Calculated properties

Within r2SCAN+rVV10 with HSE06 band edges, Fm-3m BaF2(110)/Aea2 Si2CN4(100) is found to have a valence band step from the substrate to the film of -2.39 eV and a conduction band step from the substrate to the film of 0.677 eV.
Hf vacancy in CeHf3O8 (P1) (site 1a at 0.48 0.51 0.95) was studied in r2SCAN with HSE06 band edges, where its 0–0 transition energy for electron capture starting from charge state -2 equals 1.91 eV.
Zr2NbGa2 (P4/mbm) was studied in DFT-r2SCAN, where its Nb quadrupolar coupling magnitude equals 56.9 MHz, its highest NQR transition frequency for Nb equals 9.48 MHz, its electric field gradient (EFG) V_zz at gallium nuclei equals -3.70 ×10²¹ V/m², its gallium electric field gradient (EFG) asymmetry parameter equals 0.44, its Ga quadrupolar coupling magnitude equals 15.3 MHz and its highest NQR transition frequency for Ga equals 7.89 MHz.
Within r2SCAN+rVV10, Hf2Se3S (P-3m1) (at 300 K) is found to have a v_median of heat carriers along the axis of smallest κ of 1.2 km s⁻¹ and a median τ_ph (heat carriers, lowest-κ direction) of 88 ps.
Within DFT-r2SCAN, the cesium rubidium bromide CsRbBr2 (P-6m2) (3/3 superlattice) is found to have a calculated electronic band gap of 4.52 eV.
BaCu2GeS4 (P3121) was studied in optB88-vdW, where its calculated smallest direct gap equals 1.266 eV. As measured, it has a band gap of 2.49 eV (UV-vis diffuse reflectance).
Boron on the silicon site (B_Si) in β-Si3N4 was studied in r2SCAN with HSE06 band edges, where its 0–0 transition energy for electron capture starting from charge state 0 equals 4.74 eV, its Franck–Condon shift for electron capture at charge 0 equals 0.81 eV, its ⟨ħω⟩ (e⁻ capture, initial q = 0) equals 93 meV, its lower limit on the Huang–Rhys factor for electron capture by a center of charge 0 equals 8.7, its classical barrier for nonradiative electron capture in the 0 charge state equals 4.80 eV and its emission peak energy for radiative electron capture in charge state 0 equals 3.94 eV.
the strontium cobalt molybdenum oxide Sr2CoMoO6 (P21/c) was studied in r2SCAN+U, where its Co quadrupolar coupling magnitude equals 104 MHz, its highest NQR transition frequency for Co equals 22.3 MHz, its electric field gradient (EFG) V_zz at molybdenum nuclei equals 0.66 ×10²¹ V/m², its molybdenum electric field gradient (EFG) asymmetry parameter equals 0.42, its Mo quadrupolar coupling magnitude equals 0.350 MHz and its highest NQR transition frequency for Mo equals 0.102 MHz.
Fm-3m CaF2(111) on P63/mmc BN(0001) was studied in r2SCAN+rVV10 with HSE06 band edges, where its valence band step from the substrate to the film equals -2.80 eV and its conduction band step from the substrate to the film equals 1.18 eV.
C25H20N2O8 (P1) was studied in r2SCAN+rVV10, where its density of states effective mass for electrons equals 8.0 m0, its N_c at room temperature equals 5.7e+20 cm⁻³, its energy separation to the next conduction band equals 0.03 eV, its hole effective mass equals 3.5 m0, its density-of-states mass m_d* for holes equals 4.4 m0 and its 300 K effective density of valence-band states N_V equals 2.3e+20 cm⁻³.
hcp Rh (under 4 GPa pressure) was studied in PBEsol+SOC, where its D(E) averaged from about 0.2 eV below to about 0.2 eV above E_F equals 1.626 states/eV per atom.
the Sc-Ti-Pd compound ScTi5Pd6 (Immm) was studied in DFT-r2SCAN, where its formation energy per atom equals -0.57 eV/atom.
ScB3N4 (P-43m) was studied in HSE06+BSE, where its binding energy of the lowest Q = 0 exciton equals 0.326 eV and its real part of the complex refractive index at 589 nm with excitonic effects equals 2.493.
Within r2SCAN+U, the silver nickel oxide AgNi2O4 (R-3m) is found to have a ρλ along the worst axis of 30.4 ×10⁻¹⁶ Ω m² and a degree of spin polarization of the current of 100 %.
Within DFT-r2SCAN, the Sr-Ca-Rh compound SrCa8Rh2 (C2/m) is found to have an ε_1 at 633 nm of -5.3 and an ε_2 at 633 nm of 6.9.
Gallium on the silicon site (Ga_Si) in sinoite (Si2ON2) was studied in DFT-HSE06 (remark: further charges may be stable), where its 0–0 transition energy for electron capture starting from charge state 0 equals 5.81 eV, its Franck–Condon shift for electron capture at charge 0 equals 1.08 eV, its ⟨ħω⟩ (e⁻ capture, initial q = 0) equals 92 meV, its lower limit on the Huang–Rhys factor for electron capture by a center of charge 0 equals 11.8, its classical barrier for nonradiative electron capture in the 0 charge state equals 5.17 eV and its emission peak energy for radiative electron capture in charge state 0 equals 4.73 eV.